{"formula": "rhombohedral tantalum diselenide", "sg": "R3̄m", "case": "-2.25% [112̄0] uniaxial strain", "experimental value": "unstrained TaSe2 (P63/mmc): volume 21.58 Å³/atom (diffraction)", "xc": "DFT-LDA", "volume [Å³ per atom]": 20.9}
{"formula": "Pd8Cu7In3", "sg": "Cmmm", "xc": "vdW-DF-cx", "volume [Å³ per atom]": 14.3}
{"formula": "hexagonal BiLiCs₂", "sg": "P6₃/mmc", "xc": "HSE06+D3", "volume [Å³ per atom]": 40.3}
{"formula": "ScCuMnGe2", "sg": "I-4m2", "xc": "GGA-PBEsol", "volume [Å³ per atom]": 15.5}
{"formula": "monoclinic SrGe₅Te₆", "sg": "C2/m", "xc": "rev-vdW-DF2", "volume [Å³ per atom]": 29.5}
{"formula": "CaGa2Te4", "sg": "I422", "xc": "r²SCAN", "volume [Å³ per atom]": 31.7}
{"formula": "Sc4PtCu3", "sg": "R-3m", "xc": "r²SCAN", "volume [Å³ per atom]": 17.1}
{"formula": "half-Heusler lithium magnesium nitride", "xc": "HSE", "volume [Å³ per atom]": 10.1}
{"formula": "Ti2Te", "sg": "P63/mmc", "xc": "optB88-vdW", "volume [Å³ per atom]": 20.6}
{"formula": "Y15Ge32", "sg": "P321", "xc": "r²SCAN", "volume [Å³ per atom]": 22.0}
{"formula": "scheelite-type silver pertechnetate", "experimental value": "volume 13.84 Å³/atom (100 K, diffraction)", "xc": "r²SCAN", "volume [Å³ per atom]": 13.5}
{"formula": "Cu3AgCd2Si2Te8", "sg": "C2", "xc": "HSE", "volume [Å³ per atom]": 29.0}
{"formula": "tetragonal PtIrLaSi₂", "sg": "P4/nmm", "xc": "r²SCAN", "volume [Å³ per atom]": 17.9}
{"formula": "CuCr5S8", "sg": "F-43m", "xc": "r²SCAN", "volume [Å³ per atom]": 17.6}
{"formula": "ReO3-type tungsten(VI) oxide", "experimental value": "WO3 (P21/c): volume 13.24 Å³/atom (diffraction)", "xc": "r²SCAN", "volume [Å³ per atom]": 13.7}
{"formula": "Pb2Hg4SSe5", "sg": "P3m1", "xc": "GGA-PBEsol", "volume [Å³ per atom]": 31.0}
{"formula": "LiNbO3-type zinc metagermanate", "sg": "R3c", "xc": "r²SCAN", "volume [Å³ per atom]": 9.5}
{"formula": "HfIrGe", "sg": "Pnma", "xc": "r²SCAN", "volume [Å³ per atom]": 16.4}
{"formula": "orthorhombic Ag₂Fe", "sg": "Pnma", "xc": "EAM (force field)", "volume [Å³ per atom]": 15.6}
{"formula": "monoclinic RhSbO₄", "sg": "P2₁/c", "xc": "r²SCAN", "volume [Å³ per atom]": 11.2}
{"formula": "orthorhombic MgCa₃", "sg": "Cmcm", "case": "+0.75% [001] uniaxial strain", "xc": "PET-OMat-S (machine-learned potential)", "volume [Å³ per atom]": 37.5}
{"formula": "monoclinic Au₄Mn", "sg": "C2/m", "xc": "r²SCAN", "volume [Å³ per atom]": 17.3}
{"formula": "hexagonal SnTaLu₂C₂", "sg": "P6₃/mmc", "xc": "r²SCAN", "volume [Å³ per atom]": 16.4}
{"formula": "tetragonal InIr₄Sr₂Sb₃", "sg": "P4̄m2", "xc": "r²SCAN", "volume [Å³ per atom]": 21.9}